Computed values

K2Te (Fm-3m) / PW91 (remark: doubtful) / harmonic average of the effective mass of holes over crystal directions 2.541 m_0
cadmium diarsenide (I4₁22, tetragonal), under 1.5 GPa / r²SCAN+D4 / harmonic average of the effective mass of holes over crystal directions 0.203 m_0; vs measured: CdAs2 (I4122) at ambient pressure: hole mass = 0.094 m_e (along c, cyclotron resonance)
GeSi₉ (Cm, monoclinic), under 3 GPa / DFT-LDA / harmonic average of the effective mass of holes over crystal directions 0.211 m_0
magnesium monoxide (Fm3̄m, cubic) / DFT (PBE) / harmonic average of the effective mass of holes over crystal directions 0.860 m_0
Al₂ScIn₃N₆ (C2, monoclinic) / r2SCAN meta-GGA / harmonic average of the effective mass of holes over crystal directions 0.595 m_0
cubic dirubidium sulfide, uniaxially strained by +2.25% along [001], zero transverse strain / DFT (PBE) (remark: doubtful) / harmonic average of the effective mass of holes over crystal directions 2.740 m_0
Mg₂TeSe (Cm, monoclinic) / vdW-DF-C09 / harmonic average of the effective mass of holes over crystal directions 0.565 m_0
potassium magnesium hydride (Pm3̄m, cubic), -1.5% [111] uniaxial strain / DFT (PBE) / harmonic average of the effective mass of holes over crystal directions 0.693 m_0
layered lithium niobite, under 8 GPa / DFT (PBEsol) / harmonic average of the effective mass of holes over crystal directions 0.611 m_0
antifluorite disodium telluride / r2SCAN meta-GGA / harmonic average of the effective mass of holes over crystal directions 0.735 m_0
GeSi3 (P2/m), +1% uniaxial strain along [100] / DFT (PBE) (remark: doubtful: the gap is so narrow that the bands may be inverted) / harmonic average of the effective mass of holes over crystal directions 0.200 m_0
Ac₄O₄BrCl₃ (I4mm, tetragonal) / DFT (PBEsol) (remark: doubtful) / harmonic average of the effective mass of holes over crystal directions 1.486 m_0
SrGaSiH (P3m1, trigonal), under biaxial strain of -2% in the (0001) plane / DFT (PBE) / harmonic average of the effective mass of holes over crystal directions 0.186 m_0 / strain energy 8.674 meV per atom / mean biaxial stress (tension positive) -3.507 GPa
ferroelectric lithium metaniobate (R3c, rhombohedral) / DFT (PBE) / harmonic average of the effective mass of holes over crystal directions 1.960 m_0
beta-potassium bismuth disulfide / revPBE (remark: doubtful) / harmonic average of the effective mass of holes over crystal directions 1.715 m_0
Ba₄SeS₃ (Pm3̄m, cubic) / PBE+D3(BJ) / harmonic average of the effective mass of holes over crystal directions 0.463 m_0